Within PET-OMat-S (machine-learned potential), trigonal ordered In0.5Al0.5N [P3m1] is found to have a V/N of 13.3 Å³/atom.
tetragonal Nb4 Ta3 [I4/mmm] was studied in DFT-r2SCAN, where its V/N equals 18.0 Å³/atom.
Experimentally, La3NbO7 (Cmcm) has a volume of 15.01 Å³/atom (diffraction). Within DFT-HSE06, La3NbO7 [Cmcm] is found to have a V/N of 14.9 Å³/atom.
Within DFT-r2SCAN, rhombohedral N2 Ta1 Ti1 [R-3m] is found to have a V/N of 10.1 Å³/atom.